a-S₅₂Ge₂₅Sb₂₃ / HSE06 (remark: a learned potential made the glass) / theoretical band gap excluding tail states: 2.145 eV
RbSc(SeO₃)₂ (P6₃mc) / MS2 / mean atomic volume: 16.9 A^3/atom; vs experiment: volume 16.57 Å³/atom (298 K, diffraction)